First-principles data

With r²SCAN+rVV10, we obtain for RhPtSb6 (C2/m) a hull distance of 58 meV per atom, a cohesion energy of 3.95 eV per atom, an electronic density of states at the Fermi level N(EF) of 0.51 per eV per atom, a bare linear specific-heat coefficient γb of 9.68 mJ/(mol K²), a ρ_calc of 8.30 g/cm3 and a formation energy with SOC of -0.349 eV per atom.
Calculations on glassy zinc indium tin oxide (In/(Zn+In+Sn) = 0.18, Sn/(Zn+In+Sn) = 0.18) with r²SCAN+rVV10 (remark: a learned potential made the glass) yield a vibrational entropy at room temperature of 2.72 k_B per atom and an E_ZPE of 60.2 meV per atom.
With r2SCAN, we obtain for Ca3SrSi2 (Pmc21, #26) a lattice vibrational entropy at 50 K of 21.0 J/(mol K), a lattice vibrational entropy at 100 K of 69.6 J/(mol K), a lattice vibrational entropy at 200 K of 150.6 J/(mol K), a lattice vibrational entropy at 298 K of 205.2 J/(mol K), a lattice vibrational entropy at 600 K of 307.2 J/(mol K) and a lattice vibrational entropy at 1000 K of 382.8 J/(mol K).
Calculations on TaSe2 (tantalum(IV) selenide) (P63mc, #186) with r²SCAN+rVV10 yield a hull distance of 31 meV per atom, a cohesion energy of 5.49 eV per atom, an electronic density of states at the Fermi level N(EF) of 0.55 per eV per atom, a bare linear specific-heat coefficient γb of 3.87 mJ/(mol K²), a ρ_calc of 8.40 g/cm3 and a formation energy with SOC of -0.904 eV per atom. As measured, TaSe2 (2H, P63/mmc) has a density of 8.669 g/cm³. As measured, TaSe2 (P63/mmc) has a Sommerfeld coefficient of 4.5 mJ/(mol K²) (with the Fermi surface partly gapped by charge-density waves, from the heat capacity).
Calculations on B20-type manganese monogermanide (MnGe) with r2SCAN yield a hull distance of 88 meV per atom, a cohesion energy of 3.62 eV per atom, an electronic density of states at the Fermi level N(EF) of 0.41 per eV per atom, a bare linear specific-heat coefficient γb of 1.92 mJ/(mol K²) and a ρ_calc of 7.40 g/cm3. Measurements on it find a Sommerfeld coefficient of 16 mJ/(mol K²).
Calculations on AuV (P21/m, #11) with PBEsol+DMFT yield an electronic heat capacity coefficient of 5.680 mJ/(mol K²).
With r²SCAN+rVV10, we obtain for NH4NaPO3F·H2O (Pc, #7) a lattice vibrational entropy at 50 K of 17 J/(mol K), a lattice vibrational entropy at 100 K of 57 J/(mol K), a lattice vibrational entropy at 200 K of 134 J/(mol K), a lattice vibrational entropy at 298 K of 199 J/(mol K), a lattice vibrational entropy at 600 K of 346 J/(mol K) and a lattice vibrational entropy at 1000 K of 480 J/(mol K).
Calculations on SnInCu4 (F-43m, #216) with r2SCAN yield a hull distance of 56 meV per atom, a cohesion energy of 3.50 eV per atom, an electronic density of states at the Fermi level N(EF) of 0.22 per eV per atom, a bare linear specific-heat coefficient γb of 3.12 mJ/(mol K²), a ρ_calc of 9.02 g/cm3 and a formation energy with SOC of 0.036 eV per atom.
Calculations on CuNi2Co (P4/mmm, #123) with PBEsol+DMFT yield an electronic heat capacity coefficient of 78.48 mJ/(mol K²).
Calculations on Y2CaO4 (Pnma, #62) with r2SCAN yield a lattice vibrational entropy at 50 K of 7.7 J/(mol K), a lattice vibrational entropy at 100 K of 35.0 J/(mol K), a lattice vibrational entropy at 200 K of 98.0 J/(mol K), a lattice vibrational entropy at 298 K of 151.2 J/(mol K), a lattice vibrational entropy at 600 K of 261.1 J/(mol K) and a lattice vibrational entropy at 1000 K of 347.2 J/(mol K).
Calculations on the (110) surface of Hf4VN4 (I4/m) (14.6 Å film) with PBEsol+DMFT yield an electronic heat capacity coefficient of 18.171 mJ/(mol K²).
Calculations on Pt12Co3V (P4/mmm, #123) with r2SCAN yield a hull distance of 4 meV per atom, a cohesion energy of 5.67 eV per atom, an electronic density of states at the Fermi level N(EF) of 0.91 per eV per atom, a bare linear specific-heat coefficient γb of 34.2 mJ/(mol K²), a ρ_calc of 18.31 g/cm3 and a formation energy with SOC of -0.220 eV per atom.
Calculations on Nd4Sb3 (I-43d) with r²SCAN+rVV10 (remark: 4f levels left out) yield a hull distance of 9 meV per atom, an electronic density of states at the Fermi level N(EF) of 0.99 per eV per atom, a bare linear specific-heat coefficient γb of 16.38 mJ/(mol K²), a ρ_calc of 7.39 g/cm3 and a formation energy with SOC of -1.272 eV per atom.
With r2SCAN, we obtain for Zr3RhIr2Ga3 (P-62m) a hull distance of 0.0 meV per atom, a cohesion energy of 5.97 eV per atom, an electronic density of states at the Fermi level N(EF) of 0.48 per eV per atom, a bare linear specific-heat coefficient γb of 10.17 mJ/(mol K²), a ρ_calc of 10.49 g/cm3 and a formation energy with SOC of -0.935 eV per atom.
Calculations on Pt3MgLa2Ge4 (P-4m2, #115) with r2SCAN yield a hull distance of 13 meV per atom, a cohesion energy of 5.19 eV per atom, an electronic density of states at the Fermi level N(EF) of 0.39 per eV per atom, a bare linear specific-heat coefficient γb of 9.1 mJ/(mol K²), a ρ_calc of 9.81 g/cm3 and a formation energy with SOC of -0.969 eV per atom.
With r2SCAN, we obtain for Pd2ScGe (Cmcm, #63) a hull distance of 28 meV per atom, a cohesion energy of 4.88 eV per atom, an electronic density of states at the Fermi level N(EF) of 0.39 per eV per atom, a bare linear specific-heat coefficient γb of 3.68 mJ/(mol K²) and a ρ_calc of 8.28 g/cm3.
Calculations on Ga4Au4Ca3 (Immm, #71) with r2SCAN yield a hull distance of 1 meV per atom, a cohesion energy of 3.54 eV per atom, an electronic density of states at the Fermi level N(EF) of 0.37 per eV per atom, a bare linear specific-heat coefficient γb of 9.5 mJ/(mol K²), a ρ_calc of 8.69 g/cm3 and a formation energy with SOC of -0.714 eV per atom.
With r2SCAN, we obtain for Y5GeP4 (I4/m, #87) a hull distance of 66 meV per atom, a cohesion energy of 5.43 eV per atom, an electronic density of states at the Fermi level N(EF) of 0.37 per eV per atom, a bare linear specific-heat coefficient γb of 8.7 mJ/(mol K²) and a ρ_calc of 4.56 g/cm3.
Calculations on HfMnGe (P-62m) with r2SCAN yield a hull distance of 0.0 meV per atom, a cohesion energy of 5.12 eV per atom, an electronic density of states at the Fermi level N(EF) of 0.39 per eV per atom, a bare linear specific-heat coefficient γb of 2.76 mJ/(mol K²), a ρ_calc of 10.23 g/cm3 and a formation energy with SOC of -0.632 eV per atom.
With r2SCAN, we obtain for Ag6ScCa5 (Cmmm, #65) a hull distance of 40 meV per atom, a cohesion energy of 2.90 eV per atom, an electronic density of states at the Fermi level N(EF) of 0.76 per eV per atom, a bare linear specific-heat coefficient γb of 21.4 mJ/(mol K²) and a ρ_calc of 5.14 g/cm3.
With r2SCAN, we obtain for L12 TiCo3 (Pm-3m) a hull distance of 44 meV per atom, a cohesion energy of 4.88 eV per atom, an electronic density of states at the Fermi level N(EF) of 0.85 per eV per atom, a bare linear specific-heat coefficient γb of 8.04 mJ/(mol K²) and a ρ_calc of 8.08 g/cm3.
With r2SCAN, we obtain for CuTaF6 (R-3) a heat capacity Cv at 50 K of 56.8 J/(mol K), a heat capacity Cv at 100 K of 102.4 J/(mol K), a heat capacity Cv at 200 K of 148.0 J/(mol K), a heat capacity Cv at 298 K of 169.6 J/(mol K), a heat capacity Cv at 600 K of 190.4 J/(mol K) and a heat capacity Cv at 1000 K of 196.0 J/(mol K).
Calculations on L10 GaTi (P4/mmm, #123) with PBEsol+DMFT yield an electronic heat capacity coefficient of 4.410 mJ/(mol K²).
Calculations on Zr6TiAs2 (P-62m) with r2SCAN yield a hull distance of 99 meV per atom, a cohesion energy of 5.59 eV per atom, an electronic density of states at the Fermi level N(EF) of 0.52 per eV per atom, a bare linear specific-heat coefficient γb of 10.98 mJ/(mol K²) and a ρ_calc of 6.71 g/cm3.
With r²SCAN+rVV10, we obtain for amorphous Ge43Se40S17 (remark: a learned potential made the glass) a vibrational entropy at room temperature of 4.52 k_B per atom and an E_ZPE of 30.4 meV per atom.
Calculations on TiRh3Ge2 (P63/mmc) with r2SCAN yield a hull distance of 52 meV per atom, a cohesion energy of 5.48 eV per atom, an electronic density of states at the Fermi level N(EF) of 0.38 per eV per atom, a bare linear specific-heat coefficient γb of 5.40 mJ/(mol K²) and a ρ_calc of 9.60 g/cm3.
Calculations on PdAgNa2Br6 (P1, #1) with r²SCAN+rVV10 yield a hull distance of 35 meV per atom, a cohesion energy of 2.79 eV per atom, an electronic density of states at the Fermi level N(EF) of 0.16 per eV per atom, a bare linear specific-heat coefficient γb of 3.8 mJ/(mol K²) and a ρ_calc of 4.65 g/cm3.
With r2SCAN, we obtain for GaNbZr2 (P4/mmm, #123) a hull distance of 106 meV per atom, a cohesion energy of 5.45 eV per atom, an electronic density of states at the Fermi level N(EF) of 1.11 per eV per atom, a bare linear specific-heat coefficient γb of 10.48 mJ/(mol K²) and a ρ_calc of 7.32 g/cm3.
With PBEsol+DMFT, we obtain for RuIr3 (Fmmm, #69) an electronic heat capacity coefficient of 9.244 mJ/(mol K²).
Calculations on PdPtSe3S (C2/m, #12) (P-1 site ordering, fraction of unlike pairs = 46%) with PBEsol+DMFT yield an electronic heat capacity coefficient of 3.618 mJ/(mol K²).
With PBEsol+DMFT, we obtain for Rh3Cr2 (I4/mmm, #139) (+6.75% [110]/[001] shear strain) an electronic heat capacity coefficient of 16.210 mJ/(mol K²).
With r²SCAN, harmonic, we obtain for Au3La3Sb4 (I-43d, #220) an upper-to-lower edge frequency ratio of the lowest phonon band gap (r2SCAN, 1 if no gap) of 1.12, an E_ZPE (r2SCAN) of 18.3 meV per atom and a phonon entropy at 298 K calculated with r2SCAN of 456 J/(mol K).